Pt2Cu3Zn4 (C2/m, No. 12) by r2SCAN -> elastic constant C11 234 GPa, elastic constant C12 146 GPa, elastic constant C13 113 GPa, elastic constant C22 205 GPa, elastic constant C23 139 GPa, elastic constant C33 230 GPa
Ag3Sn2Si3P6 (I-43m, No. 217), vacancy on the silver sublattice by DD-RSH-CAM -> acceptor ionization energy (0/−) 0.02 eV, transition level ε(0/−) measured down from the CBM 0.38 eV
IrCdTlH6 (P312, No. 149) by r2SCAN -> volume 13.1 A^3/atom
SrInO2(NO2) (P4bm, No. 100) by r2SCAN -> density 4.57 g cm⁻³, formation energy ΔEcp relative to the most competing phases 214 meV per atom, crystal binding energy relative to isolated atoms 4.44 eV per atom
Li2AgSn (F-43m, No. 216) by r2SCAN -> highest phonon energy ħω_max 44 meV
K2AmTe3O12 (R-3m, No. 166) by r2SCAN -> mean Bader basin volume V_Bader of K 24.2 Å³, mean Bader basin volume V_Bader of Am 15.8 Å³, mean Bader basin volume V_Bader of Te 8.5 Å³, mean Bader basin volume V_Bader of O 16.1 Å³
Li2CuP2O7 (C2/c) by r2SCAN -> E above hull 0.0 meV per atom, crystal binding energy relative to isolated atoms 5.04 eV per atom, density 2.85 g cm⁻³
Cd3Hg2Zn2S7 (R3m, No. 160) by HSE06 -> computed smallest direct gap 1.434 eV
MgMnV2O6 (Cm) by r²SCAN+U -> Néel temperature 31 K, mean-field transition temperature TMF 177 K, ΘCW -29 K
CdTcF6 (R-3) by r2SCAN -> number of electrons in occupied 4d states per Cd atom 9.9, Cd 4d-band center vs. VBM (occupied states) -6.68 eV, number of electrons in occupied 4d states per Tc atom 4.5, Tc 4d-band center vs. VBM (occupied states) -3.21 eV, number of electrons in occupied 2p states per F atom 5.6, F 2p-band center vs. VBM (occupied states) -4.13 eV
La2AgP2O (C2/m, No. 12), vacancy on the phosphorus sublattice, 4i site at (0.45, 0, 0.55) by r²SCAN with HSE06 band edges -> transition level ε(+/0) measured from the VBM 0.57 eV, donor ionization energy (+/0) 0.01 eV
BiMnAlO5 (Pbam, No. 55) by r²SCAN+U -> net spin moment 0.00 μ_B/atom
ScAgAu2 (Pmmn, No. 59) by r2SCAN -> density of states at the Fermi level with spin-orbit coupling 0.45 per eV per atom
Sr3Cr2O8 (R-3m) by PBEsol -> unit-cell parameter a 5.513 Å, cell parameter along the c axis 20.074 Å [experiment: a = 5.562, c = 20.221 Å (diffraction)]
Lu3ScS4F4 (I4mm, No. 107) by HSE06 -> formation energy -3.05 eV per atom
melt-quenched amorphous SrO-doped HfO2 (16 mol% SrO) by r²SCAN+rVV10 (remark: a learned potential made the glass) -> density 8.518 g cm⁻³, Young's modulus 126.145 GPa, mean cation coordination number 6.439, bond length (mean) 2.197 Å, formation energy per atom (E_form) -3.693 eV per atom
YZn10Al2 (Fmmm) by r2SCAN -> mean Bader basin volume V_Bader of Y 16.3 Å³, mean Bader basin volume V_Bader of Zn 16.1 Å³, mean Bader basin volume V_Bader of Al 12.0 Å³
K3La3ZrO8 (R-3m) by r2SCAN -> average electron effective mass 0.91 m0
SnSiGe2 (Pm, No. 6) by r²SCAN+SOC -> density of states N(E) averaged over approximately EF ± 0.2 eV 0.019 states/eV per atom
Ni3Al2 (P63/mmc, No. 194) by r2SCAN -> Ni 3d PDOS at EF (states/eV/Ni atom) 0.25, Al 3p PDOS at EF (states/eV/Al atom) 0.11
LaCu3Ru4O12 (Im-3, No. 204), (Cu_Ru + Ru_Cu) defect complex, charge: 0 by r2SCAN -> site-exchange energy for two neighboring atoms 1.48 eV
melt-quenched amorphous Al2O3-HfO2 (molar ratio 41.8:58.2) by r²SCAN+rVV10 (remark: a learned potential made the glass) -> density 6.31 g cm⁻³
RbAlF4 (P4/mmm, No. 123) by r2SCAN -> E above hull 0.0 meV per atom, crystal binding energy relative to isolated atoms 4.96 eV per atom, density 3.73 g cm⁻³
Pu2TcIn (P4/mmm, No. 123) by r2SCAN -> unsigned quadrupole coupling constant (QCC) of In 272 MHz, In NQR frequency ν_NQR (highest line) 45.3 MHz
chalcopyrite NaPN2 (I-42d), electrons by HSE06 with spin–orbit coupling -> thermopower at 900 K for a doping level of 1e+18 cm⁻³ -626 μV K⁻¹, thermopower at 900 K for a doping level of 1e+19 cm⁻³ -428 μV K⁻¹, thermopower at 900 K for a doping level of 1e+20 cm⁻³ -237 μV K⁻¹, thermopower at 900 K for a doping level of 1e+21 cm⁻³ -95 μV K⁻¹
wurtzite-kesterite Cu2ZnSiS4, ε_biax = +1.5% in the (001) plane, all other strains zero by PBEsol -> E_strained − E_unstrained 5.134 meV per atom, mean in-plane stress σ∥ (positive = tensile) 3.021 GPa
Ba2MnSi2O7 (P42/mnm, No. 136) by r²SCAN+U -> average Bader charge of Ba 1.65 e, average Bader charge of Mn 1.51 e, average Bader charge of Si 3.30 e, average Bader charge of O -1.63 e
Pd2RhO4 (C2/m, No. 12) by r2SCAN -> number of electrons in occupied 4d states per Pd atom 8.5, centroid of the occupied Pd 4d PDOS (EF = 0) -3.09 eV, number of electrons in occupied 4d states per Rh atom 7.0, centroid of the occupied Rh 4d PDOS (EF = 0) -3.28 eV, number of electrons in occupied 2p states per O atom 4.8, centroid of the occupied O 2p PDOS (EF = 0) -4.38 eV
Ba7Bi2AsO2 (I4/mmm, No. 139) by r²SCAN+rVV10 -> average Bader charge of Ba 1.24 e, average Bader charge of Bi -1.86 e, average Bader charge of As -1.98 e, average Bader charge of O -1.49 e
ZrNiGe (P63mc), (10-10) surface, 10.6 Å film by r2SCAN -> work function Φ 4.80 eV
LaMnAgSi2 (I-4m2, No. 119) by r2SCAN -> ε2^inter(3 eV) 14, ε2^inter(5 eV) 9.4
WMo2Cr (P4/mmm, No. 123) by r2SCAN -> unscreened plasma frequency 5.65 eV, rms electron group velocity at EF 6.21 ×10⁵ m/s, figure of merit ρ0λ 10.3 ×10⁻¹⁶ Ω m², lowest Drude plasma frequency 5.43 eV, maximum plasma energy ħω_p 5.76 eV, product of bulk resistivity and mean free path (ρ0λ) along the optimal axis 10.1 ×10⁻¹⁶ Ω m²